crystal, symmetry, system, theory, calculated E_gap [eV], experiment
BaSr2S3, I4/mmm, -, HSE06 hybrid DFT, 3.29, -
AgTlI2, P4/mmm, -, HSE06@PBE, 1.40, -
MoPt2-type VPt2(001) surface, Immm, 12.6 Å thick layer, r2SCAN meta-GGA, 0.00, -
Cs3Rb(O2)2, C2, -, DD-r2SCANH with spin-orbit coupling, 5.09, -
AlGa3F12, Im-3m, -, HSE06@PBE, 6.87, -
spinel ZnSc2S4, -, -, GW (G0W0 from r2SCAN), 2.05, "band gap 2.07 eV (powder, diffuse reflectance)"
2H-CuInO2, P6_3/mmc, -, HSE06 hybrid DFT, 1.72, -
PdGe, P6_3/mmc, -, r2SCAN meta-GGA, 0.00, -